Calculated properties

With HSE, we obtain for Li2Zr2CoIrSn2 [P-4m2, #115] a theoretical smallest direct gap of 1.91 eV, a theoretical band-gap energy (incl. SOC) of 1.39 eV and a theoretical E_g^dir (with SOC) of 1.88 eV.
With r²SCAN, we obtain for BaPt2Cu [R-3m, #166] an intraband plasma frequency of 4.98 eV, a √⟨v_F²⟩ of 6.44 ×10⁵ m/s, a ρ·λ of 14.0 ×10⁻¹⁶ Ω m², a plasma frequency along the direction where it is lowest of 2.20 eV, a maximum plasma frequency of 5.90 eV and a ρ_0λ along the best axis of 9.96 ×10⁻¹⁶ Ω m².
Calculations on a film of TiZn3 on Si (110) with r²SCAN yield an interface energy E_int of 0.37 J m⁻².
With r²SCAN, we obtain for WN2 [P42/mnm] a mean atomic volume of 11.3 Å³/atom. In the lab, WN2 (R-3m) shows a volume of 13.18 Å³/atom (diffraction).
Calculations on MgCl2·4H2O [Pbcn, #60] with r2SCAN+rVV10 yield an electron effective mass m* of 0.45 m_0.
Calculations on WC-type ruthenium monoboride with r²SCAN yield a bulk modulus K of 325 GPa. In experiments on it, the bulk modulus is 261 GPa (powder).
Calculations on HfVO4 [I41md] (+0.5% uniaxial strain along [100]) with GGA-PBEsol yield a density of electronic states g(E) within roughly 0.4 eV on either side of the Fermi level of 0.359 states/eV per atom, a spin polarisation in the vicinity of the Fermi level of 93.86 %, a largest local spin magnetic moment μ_spin of 0.992 μB, a strain energy E_s of 0.289 meV per atom and a uniaxial stress (+ tensile, − compressive) of 1.996 GPa.
Calculations on AuHfN [I4/mmm, #139] with r²SCAN yield a D(E_F) of 0.21 per eV per atom.